- Tb2Ti2O5S2 (space group I4/mmm), Mg on Tb's site, in the growth that favours it most: r2SCAN with HSE06 band edges (remark: further charges may be stable) defect formation energy at the valence band maximum (q = 0) 2.04 eV, defect formation energy at the valence band maximum (q = -1) 2.24 eV
- C5H4AgF3N2O3S (space group C2/c): r2SCAN+rVV10 44 component of the elastic stiffness tensor in Voigt notation 11.4 GPa, 55 component of the elastic stiffness tensor in Voigt notation 5.2 GPa, 66 component of the elastic stiffness tensor in Voigt notation 7.4 GPa, 15 component of the elastic stiffness tensor in Voigt notation 0.8 GPa, 25 component of the elastic stiffness tensor in Voigt notation 0.9 GPa, 35 component of the elastic stiffness tensor in Voigt notation -2.4 GPa
- FrAs$_4$O$_6$I (space group P6/mmm, #191): r2SCAN+rVV10 O-site V$_{zz}$ 10.5 ×10²¹ V/m², quadrupole asymmetry parameter for oxygen 0.86, absolute value of eQV_zz/h at the oxygen nucleus 6.50 MHz, maximum oxygen nuclear quadrupole resonance (NQR) frequency 1.76 MHz, I-site V$_{zz}$ 2.68 ×10²¹ V/m², quadrupole asymmetry parameter for iodine 0.00
- SnSr$_2$O$_4$ (space group Cmce, #64), at p = 10 GPa: rigid-ion Morse (force field) (remark: doubtful: the result may have an error that comes from the set-up or the analysis) minimum optical phonon frequency ω$_{min}$ at the Γ point (imaginary modes negative) 102.9 cm^-1
- Au$_2$GdLi (space group P6$_3$/mmc, #194): r²SCAN formation energy -0.74 eV per atom
- Nb$_2$C(100) (Pnma)/K$_2$PtS$_2$(011) (Immm) interface: r2SCAN+rVV10 shortest nearest-neighbour distance across the interface 2.53 Å, interface dipole potential step ΔV 1.77 eV
- monoclinic Nb$_6$C$_5$ (space group C2/m, #12): r²SCAN Nb RMS displacement per axis at 298 K 0.050 Å, C RMS displacement per axis at 298 K 0.059 Å
- La3B2N4 (space group Immm), neutral La vacancy, site 2a at 0 0 0, La-rich: r²SCAN defect formation energy without geometry optimisation 6.79 eV
- Bi$_2$MgBa$_2$ (space group Cmc2$_1$, #36): HSE06 + SOC c-axis Seebeck coefficient α$_c$ (undoped, T = 300 K) -707 uV/K, c-axis Seebeck coefficient α$_c$ (undoped, T = 600 K) -315 uV/K, c-axis Seebeck coefficient α$_c$ (undoped, T = 900 K) -177 uV/K
- AgS$_3$Br (space group P$\bar{1}$, #2): r2SCAN+rVV10 shifted to the HSE06 gap calculated absorption threshold measured from the band-gap energy 0.51 eV, threshold energy for direct absorption of 10 per micrometer 3.66 eV, 589 nm absorption coefficient due to k-conserving transitions 0.00 per μm, ideal solar cell efficiency η (thickness L = 0.5 μm, direct absorption) 3.9 %
- spinel Co$_2$CuS$_4$: HSE calculated electronic band gap 0.00 eV; vs experiment: band gap 0 eV (a metal, no gap)
- Cs3F5 (space group Fdd2): r2SCAN shifted to the HSE06 gap refractive index at 589 nm for light polarized along a 1.96, refractive index at 589 nm for light polarized along b 2.03, n (E ∥ c, λ = 589 nm) 1.55